{"compound": "B1 ZrC", "method": "r2SCAN+D3", "elastic stiffness coefficient c33 [GPa]": 489, "elastic stiffness coefficient c44 [GPa]": 167, "elastic stiffness coefficient c66 [GPa]": 167, "expt.": "C44 = 160 GPa (rock salt (B1))"}
{"compound": "monoclinic CuRbF4", "space_group": "P2_1/c", "method": "r²SCAN", "V/N [Å³/atom]": 15.2}
{"compound": "tetragonal PuPaCdO6", "space_group": "P4_2nm", "method": "r2SCAN+U", "6d orbital population per Pu atom (occupied states)": 1.5, "occupied Pu 6d band centre relative to the VBM [eV]": -3.15, "5f orbital population per Pu atom (occupied states)": 4.6, "occupied Pu 5f band centre relative to the VBM [eV]": -1.68, "2p orbital population per O atom (occupied states)": 4.7, "occupied O 2p band centre relative to the VBM [eV]": -2.18}
{"compound": "tetragonal VSbO4", "space_group": "I4_1md", "system": "(100) slab", "method": "RPBE", "RPBE ΔE_ads(*H) [eV]": -0.53}
{"compound": "K3(B12H12)Cl", "space_group": "R-3m", "method": "r²SCAN", "E(VB) − E(VB−1) [eV]": 0.00}
{"compound": "tetragonal IrCaSr2O6", "space_group": "I4/m", "method": "r²SCAN", "remark": "has imaginary modes", "wavenumber of the most imaginary phonon mode [1/cm]": -68, "max. phonon frequency [1/cm]": 773}
{"compound": "orthorhombic In2BaSe4", "space_group": "Fddd", "system": "barium on the indium site, 32h site at (0.09, 0.3, 0.25)", "method": "r2SCAN+rVV10 with HSE06 band edges", "remark": "further charges may be stable", "number of unpaired electrons in the 0 charge state": 1, "number of unpaired electrons in the -1 charge state": 0.00}
{"compound": "monoclinic HfO2", "space_group": "P2_1/c", "system": "zirconium-for-hafnium substitution neighboring a strontium-for-hafnium substitution", "method": "HSE", "M_tot (q = 0) [Bohr magnetons]": 0, "M_tot (q = -1) [Bohr magnetons]": 1, "M_tot (q = -2) [Bohr magnetons]": 0}
{"compound": "tetragonal Ir4Mg3Si", "space_group": "I4/mmm", "method": "r²SCAN", "remark": "metallic, and in good metals electrons carry most of the heat", "Pugh ratio (K/G)": 1.80, "longitudinal acoustic velocity [km s⁻¹]": 5.07, "transverse wave speed cT [km s⁻¹]": 2.86, "mean sound speed [km s⁻¹]": 3.18, "θ_Debye [K]": 393, "minimum lattice thermal conductivity κ_min [W m⁻¹ K⁻¹]": 1.0}
{"compound": "monoclinic SnFe2I8", "space_group": "C2/m", "method": "HSE", "theoretical VBM–CBM gap [eV]": 1.63}
{"compound": "monoclinic GaLaN2", "space_group": "P2_1/c", "method": "r²SCAN", "net magnetization [μB/atom]": 0.00}
{"compound": "germanium-sulfur glass (42 at.% Ge and 58 at.% S)", "method": "r2SCAN with HSE06's shift", "remark": "a learned potential made the glass", "n (λ = 1550 nm)": 2.508}
{"compound": "BiNiPtO6", "space_group": "P42nm", "method": "r2SCAN+U", "E above hull [meV per atom]": 62, "mass density [g/cm3]": 8.87, "formation energy per atom including spin-orbit coupling [eV per atom]": -0.864}
{"compound": "orthorhombic AlScNiS4", "space_group": "Imma", "method": "r2SCAN+rVV10", "net magnetization [μB/atom]": 0.00}
{"compound": "Sr4SeS3", "space_group": "C2/m", "system": "Se on S's site, site 2d at 0 0.5 0.5, in the growth that favours it most", "method": "r2SCAN+rVV10 with HSE06 band edges", "formation energy (EF = Eg/2) [eV]": 0.01}
{"compound": "Fe5Ni", "space_group": "P4/mmm", "system": "+1.5% uniaxial strain along [001]", "method": "GGA-PBEsol", "remark": "not the ground state", "minimum optical phonon frequency ω_min at the Γ point (imaginary modes negative) [1/cm]": 81.90}
{"compound": "rhombohedral Ag6AsF12", "space_group": "R-3", "method": "r²SCAN", "elastic constant C15 [GPa]": 0.7}
{"compound": "non-crystalline zirconium-aluminum (73 at.% Zr and 27 at.% Al)", "method": "r²SCAN", "remark": "a learned potential made the glass; this method failed its lab check", "κe + κL at 600 K [W m⁻¹ K⁻¹]": 9.08}
{"compound": "tetragonal In5IrLa", "space_group": "P4/mmm", "system": "In and Ir on each other's sites, charge: 0", "method": "r²SCAN", "energy cost of swapping two nearby atoms [eV]": 2.57}
{"compound": "rubidium manganese fluoride (100) (Pm-3m)/germanium telluride (100) (Fm-3m) interface", "method": "r2SCAN+rVV10 with HSE06 band edges", "VBO (RbMnF3 − GeTe) [eV]": -1.49, "CBO (RbMnF3 − GeTe) [eV]": 3.72}
{"compound": "monoclinic HgZnMgCl6", "space_group": "Cm", "method": "r2SCAN+D3(BJ)", "average nearest-neighbor distance around Hg (CN = 6) [angstrom]": 2.667, "average nearest-neighbor distance around Zn (CN = 6) [angstrom]": 2.477}
{"compound": "L12 Pt3Co", "method": "PBE0", "net magnetization [μB/atom]": 0.85, "expt.": "saturation moment per atom = 0.7 μB"}
{"compound": "C40 VSi2", "space_group": "P6422", "method": "revPBE+D3", "V/N [Å³/atom]": 11.9, "expt.": "volume = 12.82 Å³/atom (diffraction)"}
{"compound": "rhombohedral ZrBaPI", "space_group": "R3m", "method": "MACE-MPA-0 (machine-learned potential)", "incompressibility [GPa]": 34}